When a-Si<sub>0.72</sub>Y<sub>0.18</sub>Al<sub>0.1</sub>O<sub>x</sub> is calculated with r2SCAN+rVV10 (remark: a learned potential made the glass), the density is 2.85 g/cm³.

When monoclinic FrGa<sub>3</sub>I<sub>8</sub> [C2/m, No. 12] is calculated with r2SCAN+rVV10, the nearest neighbours (Ga–I) is 2.54 Å and the nearest neighbours (Fr–I) is 3.89 Å.

When a V (110) coating on baddeleyite-structured ZrO<sub>2</sub> (−111) is calculated with r2SCAN+rVV10 (remark: this method failed a lab check: a work of adhesion's change between two substrates), the work of separation is 2.62 J/m², the work of adhesion (at most twice the metal's surface energy) is 2.62 J/m² and the contact angle is 95.9 degrees.

We ran r2SCAN+rVV10 on orthorhombic CsTbCdTe<sub>3</sub> [Cmcm, No. 63] (at T = 300 K) and found that its lattice thermal conductivity is 1.0 W/(m K), its isotopically pure lattice thermal conductivity is 1.0 W/(m K), its lattice thermal conductivity in 100 nm grains is 0.83 W/(m K), its lattice thermal diffusivity is 0.94 mm²/s, its isochoric heat capacity is 1.10 MJ/(m³ K) and its heat capacity weighted anharmonic linewidth percent of frequency is 2.2.

We ran DFT-r2SCAN on orthorhombic InAl<sub>2</sub>N<sub>3</sub> [Cmc2<sub>1</sub>, No. 36] and found that its density is 4.92 g/cm³, its energy above competing phases is 7 meV/atom and its cohesive energy is 5.10 eV/atom.

When cubic Laves phase YFe<sub>2</sub> (111) (top layer Fe, then Y and, on the other side, top layer Y, then 3 Fe) is calculated with DFT-r2SCAN, the mean surface energy is 1.52 J/m² and the mean tensile surface stress averaged over directions is 2.3 N/m.

We ran DFT-r2SCAN on monoclinic Sr<sub>3</sub>Ac<sub>2</sub>N<sub>4</sub> [C2/m, No. 12] and found that its plasma frequency is 0.89 eV, its rms Fermi velocity is 1.97 ×10⁵ m/s, its resistivity times mean free path is 146 ×10⁻¹⁶ Ω m², its lowest plasma frequency is 0.57 eV, its highest plasma frequency is 1.18 eV and its resistivity times mean free path along best axis is 84.7 ×10⁻¹⁶ Ω m².

We ran DFT-r2SCAN on monoclinic La<sub>8</sub>AgGa<sub>2</sub> [C2/m, No. 12] and found that its permittivity at 633 nm (ε1) is -9.7 and its permittivity at 633 nm (ε2) is 24.

We ran DFT-r2SCAN on orthorhombic Y<sub>4</sub>PdSe<sub>3</sub> [Cmmm, No. 65] and found that its resistivity times mean free path along worst axis is 31.4 ×10⁻¹⁶ Ω m².

When tetragonal zircon bismuth orthovanadate [I4<sub>1</sub>/amd, No. 141] (biaxially strained by +1.6% in the (001) plane, cell otherwise fixed) is calculated with DFT-PBEsol, the lowest optical phonon at the zone centre (negative if imaginary) is 57.74 cm⁻¹, the mean electronic relative permittivity is 5.674, the long-wavelength refractive index (mean over directions) is 2.382 and the birefringence (extraordinary less ordinary index) is 0.374. In the lab, unstrained BiVO4 (phase not stated) shows a refractive index of 2.45 (at 670 nm, mean index).

When monoclinic RaSr<sub>2</sub>OsO<sub>6</sub>(O<sub>2</sub>) [P2/m, No. 10] is calculated with DFT-r2SCAN, the energy above hull is 3 meV/atom, the cohesive energy is 5.06 eV/atom, the density is 7.04 g/cm³ and the formation energy with spin-orbit coupling is -2.072 eV/atom.

When hexagonal YFeSc<sub>2</sub>O<sub>6</sub> [P6<sub>3</sub>/mmc, No. 194] is calculated with r2SCAN+U, the formation energy is -3.1 eV/atom.

When Cs3U3SnSe8 [R-3m] is calculated with r2SCAN+rVV10, the net magnetic moment is 0.5 μB/atom.

When negative charge carriers (e⁻) in orthorhombic ZnBeSe<sub>2</sub> [Pmn2<sub>1</sub>, No. 31] is calculated with HSE06 with spin–orbit coupling, the Seebeck coefficient at 600 K (doping 1e+18 per cm³) is -483 μV/K, the Seebeck coefficient at 600 K (doping 1e+19 per cm³) is -308 μV/K, the Seebeck coefficient at 600 K (doping 1e+20 per cm³) is -212 μV/K and the Seebeck coefficient at 600 K (doping 1e+21 per cm³) is -109 μV/K.

We ran r2SCAN+U on trigonal Mn<sub>2</sub>SnF<sub>6</sub> [P-31m, No. 162] and found that its bulk over shear modulus is 3.35, its longitudinal sound speed is 4.69 km/s, its transverse sound speed is 2.17 km/s, its mean sound speed is 2.44 km/s, its Debye temperature is 294 K and its minimum lattice thermal conductivity is 0.82 W/(m K).

We ran DFT-r2SCAN on tetragonal Ni<sub>5</sub>Al<sub>2</sub>Ge [I4/mmm, No. 139] and found that its mean Bader basin volume (Ni) is 13.5 Å³, its mean Bader basin volume (Al) is 5.3 Å³ and its mean Bader basin volume (Ge) is 13.1 Å³.

We ran DFT-PBE on orthorhombic Cs<sub>2</sub>CuNbSe<sub>4</sub> [Fddd, No. 70] and found that its volume is 36 Å³/atom. In experiments on it, the volume is 33.39 Å³/atom (293 K, diffraction).

We ran DFT-r2SCAN on trigonal CaSnTeO<sub>6</sub> [P-31c, No. 163] and found that its bulk modulus is 107 GPa.

We ran r2SCAN+rVV10 on monoclinic Au<sub>2</sub>SbS<sub>2</sub> [C2/m, No. 12] and found that its elastic constant (C11) is 35.2 GPa, its elastic constant (C12) is 22.2 GPa, its elastic constant (C13) is 22.8 GPa, its elastic constant (C22) is 75.9 GPa, its elastic constant (C23) is 37.4 GPa and its elastic constant (C33) is 41.4 GPa.

We ran DFT-r2SCAN on orthorhombic La<sub>3</sub>Ru<sub>2</sub>Zn<sub>9</sub> [Immm, No. 71] and found that its bulk modulus is 73 GPa.

When rhombohedral Zn<sub>3</sub>Ga<sub>4</sub> [R-3, No. 148] is calculated with DFT-r2SCAN, the width of hyperbolic range is 0.00 eV and the mean interband ε2 from 800 to 2500 nm is 113.

When Mo3Mn6InSi2 [Immm] (no spin) is calculated with DFT-r2SCAN, the density is 8.70 g/cm³, the cohesive energy is 3.90 eV/atom and the states at Fermi level is 0.854 per eV per atom.

When rhombohedral cobalt orthotellurate [R3, No. 146] is calculated with r2SCAN+U and HSE06 (remark: signs depend on the cell's orientation), the piezoelectric strain coefficient (d11) is -1.6 pC/N, the piezoelectric strain coefficient (d14) is 1.4 pC/N, the piezoelectric strain coefficient (d15) is 2.4 pC/N, the piezoelectric strain coefficient (d22) is 0.3 pC/N, the piezoelectric strain coefficient (d31) is -0.3 pC/N and the piezoelectric strain coefficient (d33) is 2.1 pC/N.

We ran DFT-HSE06 on monoclinic TiSnPt<sub>2</sub>S<sub>8</sub> [P2/m, No. 10] (remark: doubtful: it includes the strain energy of another functional's geometry) and found that its formation energy is -0.7 eV/atom.

When triclinic TlIn<sub>2</sub>AlF<sub>6</sub> [P-1, No. 2] is calculated with DFT-r2SCAN, the energy above hull is 49 meV/atom, the cohesive energy is 4.24 eV/atom, the density is 5.65 g/cm³ and the formation energy with spin-orbit coupling is -2.640 eV/atom.

We ran DFT-PBEsol on AuSn2 [R-3m] (+2.25% shear strain between [11-20] and [0001]) and found that its lowest optical phonon at the zone centre (negative if imaginary) is 98.30 cm⁻¹.

When tetragonal SrLaFeO<sub>4</sub> [I4mm, No. 107] is calculated with r2SCAN+U and HSE06, the highest polar longitudinal frequency is 711 cm-1.

When tetragonal Be<sub>15</sub>Sn<sub>16</sub>BP<sub>32</sub> [P-4, No. 81] is calculated with DFT-r2SCAN, the volume is 20 Å³/atom.

We ran DFT-r2SCAN on monoclinic V<sub>5</sub>Pt [C2/m, No. 12] and found that its unscreened plasma energy of free electrons is 4.67 eV, its least unscreened plasma energy over polarisations is 4.19 eV, its lowest plasmon is 10.98 eV, its plasmonic quality −ε1/ε2 at 633 nm is 0.25, its sunlight absorbed by an opaque piece is 35 % and its daylight through a 10 nm film is 18 %.

When monoclinic K<sub>2</sub>PbCd<sub>2</sub>Te<sub>4</sub> [C2/m, No. 12] is calculated with DFT-HSE06, the density is 5.199 g/cm³, the mean distance to the nearest neighbour is 3.051 Å, the lattice constant a is 17.29 Å, the lattice constant b is 4.630 Å, the lattice constant c is 8.648 Å and the β of the conventional cell is 109.7 °.

We ran DFT (LDA) on ReTa2S2Se4 [P3m1] and found that its volume is 20 Å³/atom.

When orthorhombic Ta<sub>3</sub>Ga [Cmcm, No. 63] is calculated with DFT-r2SCAN, the unscreened plasma energy of free electrons is 2.82 eV, the least unscreened plasma energy over polarisations is 2.53 eV, the lowest plasmon is 21.11 eV, the sunlight absorbed by an opaque piece is 42 %, the daylight through a 10 nm film is 19 % and the width of hyperbolic range is 0.00 eV.